DFT results

At the HISS level, the (001) surface of Na3ScF6 in P21/c (16.2 Å film) shows a conduction band minimum below the vacuum level of 0.73 eV.
According to r2SCAN, the (110) surface of FeCr2Se4 in C2/m (ending in Se over Cr, from the bulk band edges) has a conduction band minimum below the vacuum level of 4.97 eV.
According to r²SCAN+rVV10, the (101) surface of tetragonal Rb2TeI6 in P4/mnc (ending in I over RbI, from the bulk band edges) has a conduction band minimum below the vacuum level of 4.23 eV.
According to r2SCAN, the (11-1) surface of Be2Sn2AsP3 in C2 (ending in As over BeSn, from the bulk band edges) has a conduction band minimum below the vacuum level of 4.09 eV.
At the HSE06 level, S substituting for Te in a sheet of Zr3Se4Te2 (16.7% S) shows a conduction band minimum below the vacuum level of 4.89 eV.
At the HSE06 level, the monoclinic ordered FeSe1.5S0.5(001) surface in #6 (top layer Se, then Fe and Se, from the bulk band edges) shows a conduction band minimum below the vacuum level of 3.66 eV.
At the HSE06 level, the orthorhombic NaNb3O8(011) surface in #72 (top layer O, then O and 2 O, from the bulk band edges) shows a conduction band minimum below the vacuum level of 4.67 eV.
At the r²SCAN+D3(BJ) level, a sheet of monoclinic Ti2Sn3S4Se6 in #8 (layer number N = 1) (remark: doubtful) shows a conduction band minimum below the vacuum level of 5.48 eV.
According to r2SCAN, the double perovskite Ba2ZnWO6(110) surface (top layer 2 O, then Ba2ZnWO2, from the bulk band edges) has a conduction band minimum below the vacuum level of 2.89 eV.
According to HSE06, the orthorhombic RbCdBr3(001) surface in #62 (top layer Br, then Cd, from the bulk band edges) has a conduction band minimum below the vacuum level of 3.64 eV.
At the LDA level, the orthorhombic Mg2ZnO3(100) surface in #36 (9.8 Å slab) shows a conduction band minimum below the vacuum level of 2.99 eV.
According to r²SCAN+rVV10, the (010) surface of Cs(NH3)OH in P21/c (ending in H over NH, from the bulk band edges) has a conduction band minimum below the vacuum level of 0.01 eV.
According to HSE06, the orthorhombic Cu2MnSiS4(010) surface in #31 (top layer 2 S, then 2 Cu, from the bulk band edges) has a conduction band minimum below the vacuum level of 3.06 eV.
At the r²SCAN+rVV10 level, the rock-salt CaSe(110) surface in #225 (top layer CaSe, then CaSe, from the bulk band edges) shows a conduction band minimum below the vacuum level of 2.57 eV. Measurements on CaSe (Fm-3m) find a surface electron affinity of 2.32 eV (temperature dependence of conductivity and thermionic emission).
At the HSE06 level, the monoclinic Zn3Mo2O9(010) surface in #11 (top layer half a plane of Zn, then 2 O, from the bulk band edges) shows a conduction band minimum below the vacuum level of 3.48 eV.
According to HSE06, the (010) surface of BaBi2B4O10 in P21/c (ending in half a plane of O over O, BaBO2, B, BO, Bi, O, Bi, BO, 2 O, 2 O, BO, Bi, O, Bi, BO, B, BaBO2, O and 4 O, from the bulk band edges) has a conduction band minimum below the vacuum level of 2.35 eV.